Simulation summary

When NaLi2TlBr6 (space group R3, #146) is calculated with r2SCAN+rVV10, the volume is 26.4 Å³/atom.
We ran r²SCAN on akimotoite (MgSiO3) (space group R-3) and found that its volume is 8.8 Å³/atom. As measured, it has a volume of 8.75 Å³/atom (diffraction).
We ran r²SCAN on GaAlN2 (space group R3m) (-1% uniaxial strain along [11-20]) and found that its volume is 10.9 Å³/atom.
We ran r²SCAN on LiNpBe2H8 (space group P-3m1) and found that its volume is 9.6 Å³/atom.
When Na3Cr2H9 (space group P-3m1, #164) is calculated with r²SCAN, the volume is 10.5 Å³/atom.
We ran r²SCAN on Ca8PdAu4 (space group R-3m, #166) and found that its volume is 31.5 Å³/atom.
We ran r²SCAN on Mn2VGe (space group Fm-3m, #225) and found that its volume is 13.9 Å³/atom.
We ran r2SCAN+U on CaFeP2O7 (space group P-1, #2) and found that its volume is 12.3 Å³/atom.
When Ba7PdBi2O2 (space group I4/mmm, #139) is calculated with r2SCAN+rVV10, the volume is 33.9 Å³/atom.
We ran rVV10 on CdMnSi (space group P4/nmm, #129) (remark: not the ground state) and found that its volume is 16.2 Å³/atom.
When Ir2FeGa (space group Fm-3m) is calculated with r²SCAN, the volume is 13.7 Å³/atom.
When Cs3NdSb2O6 (space group P-3m1, #164) is calculated with r²SCAN, the volume is 23.1 Å³/atom.
When a configurationally random alloy of Cu2Cd0.667Mg0.333SiSe4 (space group Pmn21, #31) is calculated with r²SCAN, the volume is 22.3 Å³/atom.
When mawsonite (Cu6Fe2SnS8) (-1.5% equibiaxial strain in (001)) is calculated with PBEsol (remark: not the ground state), the volume is 16.9 Å³/atom. Experimentally, unstrained Cu6Fe2SnS8 (P-4m2) has a volume of 18.22 Å³/atom (diffraction).
We ran PET-MAD-S 1.6+D3(BJ) (machine-learned potential) on In7GaTe3Se5 (space group P3m1) (at 4.5 GPa) and found that its volume is 27.6 Å³/atom.
We ran LDA on Zr2O (space group P-3m1, #164) and found that its volume is 15.4 Å³/atom.
When BiSbO4 (space group I41/a) is calculated with PET-OMat-S+D3(BJ) (machine-learned potential), the volume is 13.7 Å³/atom. In the lab, BiSbO4 (C2/c) shows a volume of 12.86 Å³/atom (293 K, diffraction).
When GaInS3 (space group Cmc21, #36) is calculated with HSE06+D3(BJ), the volume is 21.5 Å³/atom.
We ran r²SCAN on CaCo2AsP (space group I4mm, #107) and found that its volume is 15.1 Å³/atom.
We ran r2SCAN+rVV10 on Pd2ZrSe3 (space group P21/m, #11) and found that its volume is 21.8 Å³/atom.
When SrMgZnGa2 (space group I-4m2) is calculated with r²SCAN, the volume is 21.9 Å³/atom.
We ran r2SCAN+rVV10 on Ba3OTe2 (space group Pnma, #62) and found that its volume is 36.3 Å³/atom.
When YbPtO3 (space group Cmcm, #63) is calculated with r²SCAN, the volume is 11.6 Å³/atom.
We ran HSE06 on LiLa4CuO8 (space group Cmmm) and found that its volume is 12.9 Å³/atom. Measurements on LiLa4CuO8 (Cmmm) find a volume of 12.96 Å³/atom (diffraction).